Simulation summary

We ran r2SCAN on monoclinic BCBF (space group Cm) and found that its largest component of the Pockels tensor is 2.62 pm/V, its maximum electro-optic figure of merit n³r is 12.8 pm/V and its highest n³r normalized by the relative permittivity in the field direction is 1.00 pm/V.
When orthorhombic CuGaSeS (space group I2_12_12_1) is calculated with HSE06, the computed smallest direct gap is 1.74 eV and the computed electronic band gap E_g with SOC included is 1.73 eV. As measured, CuGaSeS (I-42d) has an optical gap of 1.92 eV (absorption) and a band gap of 2.08 eV (experimental value quoted from Samanta).
We ran PBEsol on orthorhombic Ti5Ir (space group Cmmm) and found that its volume per atom is 16 Å3/atom.
We ran r²SCAN+rVV10 on Im-3m Fe(100) on P4/nmm NdOCl(001) (remark: this method failed a lab check: work of separation) and found that its work of interfacial separation is 0.433 J/m2.